Q: What does r2SCAN+U+rVV10 give for Br12 Mn5 Ni1 in C2/m, no. 12?
A: The energy above the convex hull is 5 meV atom⁻¹ and the ρ_calc is 4.52 g/cc.

Task: estimate the r²SCAN result for a film with its surfaces parallel to the (010) planes of Ag1 Co2 F8 Ni1 (≈10-Å-thick layer, indices in the ordered crystal's lattice basis) (remark: not the ground state).
Answer: work function φ 6.52 eV

Q: What does r²SCAN give for L10 CoNi?
A: The rigidity modulus is 91 GPa and the modulus of elasticity in tension is 240 GPa.
As measured, CoNi (fcc, Fm-3m) has a shear modulus of 69.6 GPa and a Young's modulus of 183.4 GPa (tensile test).

Task: estimate the r2SCAN+U result for Ca1 La1 Mn1 Nb1 O6 in Pc, no. 7.
Answer: average electron effective mass 21.00 m0

Q: What does r2SCAN+rVV10 give for GaSiTe in R-3m (at 300 K)?
A: The median phonon group velocity (heat-carrying modes, κ_max direction) is 1.8 km/s and the median relaxation time of heat-carrying phonons along the highest-κ direction is 80 ps.

Task: estimate the r²SCAN result for Al2 Cr2 Mn1 Mo1 in P4mm, no. 99.
Answer: color coordinate L* 78, color coordinate a* -1, b* value 1 and C*ab 1

Q: What does a fit to the RPA's screening (on r2SCAN's bands) give for Ga3 In8 N11 in P2_1, no. 4?
A: The screening parameter is 1.31 Å⁻¹.

Q: What does r2SCAN+U give for Ag2 F9 Ni1 Rb3 in P-3m1, no. 164?
A: The rigidity modulus is 28.2 GPa, the modulus of elasticity in tension is 74.8 GPa, the lateral contraction ratio ν is 0.33, the ρ_calc is 5.03 g/cc, the bulk modulus is 72.2 GPa and the A^U is 0.34.

Q: What does PBEsol give for Ni4Cu5 in I4/mmm?
A: The density of states within about 0.2 eV of the Fermi energy is 1.109 states/eV per atom, the spin polarization around the Fermi energy is -22.28 %, the modulus of rigidity (Hill average) is 74.70 GPa, the VRH Young's modulus is 198.7 GPa, the elastic stiffness constant C11 is 326.5 GPa and the elastic stiffness constant C12 is 92.05 GPa.

Task: estimate the r²SCAN result for Ca2Mg3Pt2Ga in Cm.
Answer: bulk resistivity times mean free path along the axis where the product is largest 37.5 ×10⁻¹⁶ Ω m²

Task: estimate the r2SCAN+rVV10 result for C13H4F5N in P-1, no. 2.
Answer: Vzz at the N nucleus -9.23 ×10²¹ V/m², EFG asymmetry parameter η at the N site 0.13, absolute value of eQV_zz/h at the nitrogen nucleus 4.56 MHz and highest pure quadrupole resonance frequency of nitrogen 3.57 MHz

Task: estimate the r²SCAN result for Rh1 Ta2 Zn1 in R-3m, no. 166 (NM calculation).
Answer: ρ_calc 13.80 g/cc, energy of cohesion 5.86 eV per atom and N(EF) 0.897 per eV per atom

Task: estimate the r2SCAN0 result for XA-type Fe2CoSi (remark: in its own antiferromagnetic order).
Answer: magnetic moment 0.00 μ_B/atom
In the lab, it shows a saturation moment per atom of 1.3 μB (polycrystal, 1.8 K, SQUID magnetometry).

Q: What does r2SCAN + spin-orbit coupling give for holes in the valence band of Cu1 Ga1 Te4 Zn2 in I-42m, no. 121 (remark: The undoped crystal's own electrons and holes change the coefficient by 10 μV/K or more up to 10¹⁸ per cm³ at 900 K, and the second set's often at heavier doping and lower temperature too. Those values hang on the gap, and on giving electrons and holes the same relaxation time. r2SCAN usually makes a gap too narrow. HSE06 gives these bands a gap of 1.54 eV)?
A: The (S²σ/τ)_max at T = 600 K subject to abs(S) ≥ 100 μV/K is 16 ×10¹⁰ W/(m K² s) and the (S²σ/τ)_max at T = 900 K subject to abs(S) ≥ 100 μV/K is 33 ×10¹⁰ W/(m K² s).

Q: What does r2SCAN+rVV10 give for P63mc BeO(11-20) on Cmc21 Si2N2O(010)?
A: The W_sep is 2.67 J/m^2, the d_min (film–substrate) is 1.65 Å and the interface dipole (ID) is -1.14 eV.

Q: What does r²SCAN give for CrGa4 in Im-3m?
A: The rigidity modulus is 74 GPa and the modulus of elasticity in tension is 179 GPa.

Q: What does r²SCAN give for C3 S6 Ta6 Ti1 in C2/m, no. 12?
A: The plasma frequency is 3.47 eV, the rms electron group velocity at EF is 4.86 ×10⁵ m/s, the λ × ρ0 is 23.5 ×10⁻¹⁶ Ω m², the minimum plasma energy ħω_p is 1.40 eV, the ωp,max is 4.13 eV and the product of bulk resistivity and mean free path (ρ0λ) along the optimal axis is 17.1 ×10⁻¹⁶ Ω m².

Task: estimate the HSE06 result for Ca1 In2 O4 in Fd-3m, no. 227.
Answer: calculated band gap 3.58 eV
Experimentally, Ca1 In2 O4 (Pnma) has a band gap of 3.2 eV (powder, approximate, RuO2-loaded photocatalyst).

Q: What does r²SCAN give for the (010) surface of RhPtGe2 in Pmn21 (5.5 Å film)?
A: The work function φ is 4.83 eV.

Task: estimate the r²SCAN result for TiTaAlC in P63mc.
Answer: interband part of Im ε(ω) at a photon energy of 0.5 eV 24, interband part of Im ε(ω) at a photon energy of 0.75 eV 25, interband part of Im ε(ω) at a photon energy of 1 eV 28, interband part of Im ε(ω) at a photon energy of 1.25 eV 24, interband part of Im ε(ω) at a photon energy of 1.5 eV 21 and interband part of Im ε(ω) at a photon energy of 2 eV 14

Q: What does r²SCAN give for YNi4Sn2 in I4/mcm?
A: The reflectance at a wavelength of 450 nm is 42 %, the reflectance at a wavelength of 550 nm is 46 %, the reflectance at a wavelength of 633 nm is 49 % and the reflectance at a wavelength of 650 nm is 51 %.

Q: What does r²SCAN give for Mg1 Pt6 Sb1 in Fm-3m, no. 225?
A: The incompressibility is 212 GPa.

Q: What does r2SCAN+rVV10 give for Ba2ZnTeSe5 in Cmc21?
A: The formation energy per atom is -1.26 eV per atom.

Q: What does r2SCAN+U give for CrSnSbO6 in P42nm (at 300 K)?
A: The lattice heat conductivity is 34 W m⁻¹ K⁻¹, the kL (no isotope scattering) is 35 W m⁻¹ K⁻¹, the lattice thermal conductivity of a polycrystal with 100 nm grains is 15 W m⁻¹ K⁻¹, the lattice thermal diffusivity (D_lat) is 13 mm²/s, the volumetric specific heat at constant volume is 2.65 MJ/(m³ K) and the anharmonic linewidth/frequency (heat-capacity-weighted, %) is 0.64.